MgAu5As [P4/mmm] (same cell size and shape as MgPt5As) was studied in DFT (PBEsol) (remark: without LO-TO splitting), where its highest zone-center phonon frequency equals 302 cm⁻¹. As measured, Mg0.5Zn0.5O (alloy, P63mc) has a band gap of 4.5 eV (film). Within hybrid DFT (HSE06), ordered Mg0.5Zn0.5O [R-3m] (ε_[0001] = +0.8%, uniaxial) is found to have a calculated smallest direct gap of 4.009 eV. Within DFT (r2SCAN), NbO2 (niobium(IV) oxide) [I41/amd] is found to have a Young's modulus of 258 GPa. Within r2SCAN+rVV10, RbOsH2Cl8 [P-1] is found to have a hole mass (at 19° from a) of 5.1 m_e, a hole mass (at 25° from [10−1]) of 9.6 m_e and a hole mass (at 11° from the normal to the ac plane) of 18 m_e. In the lab, KIO3 (P1) shows an optical gap of 4.02 eV (single crystal, 298 K, optical absorption edge). Within hybrid DFT (HSE06), KIO3 (potassium iodate) [R3c] is found to have a calculated band gap of 4.12 eV. The (10-14) face of CaZrO3 (calcium zirconium trioxide) [R-3] (O-terminated, with 2 O beneath, from the bulk band edges) was studied in DFT (r2SCAN), where its surface ionization energy equals 6.84 eV. Within DFT (r2SCAN), Hg4CdF12 [I4/mmm] is found to have a unscreened plasma energy of free electrons of 2.33 eV, a least unscreened plasma energy over polarisations of 1.76 eV, a lowest plasmon of 1.80 eV, a width of clear window above plasmon of 0.32 eV, a sunlight absorbed by an opaque piece of 69 % and a daylight through a 10 nm film of 86 %. a-Se50Ge27S23 was studied in r2SCAN+rVV10 (remark: a learned potential made the glass), where its harmonic heat capacity (100 K) equals 0.230 J/(g K), its harmonic heat capacity (150 K) equals 0.285 J/(g K), its harmonic heat capacity (200 K) equals 0.316 J/(g K), its harmonic heat capacity (250 K) equals 0.335 J/(g K), its harmonic heat capacity (300 K) equals 0.346 J/(g K) and its harmonic heat capacity (400 K) equals 0.358 J/(g K).